How well do first-principles methods describe WNi4 (I4/m)?

### Lattice constant a
| source | value | notes |
|---|---|---|
| r2SCAN | 5.684 Å | calculated |
| PBEsol | 5.667 Å | calculated |
| PBE | 5.745 Å | calculated |
| expt. | 5.73 Å | tI10 |

### Heat capacity at 300 K
| source | value | notes |
|---|---|---|
| PET-OMAD-S (machine-learned potential) | 117.6 J/(K mol WNi4) | calculated |
| PBEsol | 119.9 J/(K mol WNi4) | calculated |
| expt. | 29 cal/(mol K) | heat capacity, 298 K |

### Volume
| source | value | notes |
|---|---|---|
| LDA | 10.97 Å³/atom | calculated |
| MEAM (force field) | 11.66 Å³/atom | calculated |
| PET-OMAD-S (machine-learned potential) | 11.28 Å³/atom | calculated |
| vdW-DF3-opt1 | 11.33 Å³/atom | calculated |
| PBEsol | 11.27 Å³/atom | calculated |
| SevenNet-0 (machine-learned potential) | 11.71 Å³/atom | calculated |
| PBE | 11.73 Å³/atom | calculated |
| AM05 | 11.17 Å³/atom | calculated |
| HSEsol | 11 Å³/atom | calculated |
| HISS | 11.13 Å³/atom | calculated |
| OFR2 | 11.28 Å³/atom | calculated |
| HSE06 | 11.3 Å³/atom | calculated |
| r²SCAN+SOC | 11.35 Å³/atom | calculated |
| r2SCAN | 11.36 Å³/atom | calculated |
| expt. | 11.67 Å³/atom | diffraction |

### Lattice constant c
| source | value | notes |
|---|---|---|
| PBEsol | 3.51 Å | calculated |
| r2SCAN | 3.515 Å | calculated |
| PBE | 3.555 Å | calculated |
| expt. | 3.55 Å | body-centred tetragonal |
| expt. | 3.553 Å | tetragonal b.c., ordered, X-ray diffraction |
| expt. | 3.533 Å | β, D1a MoNi4-type |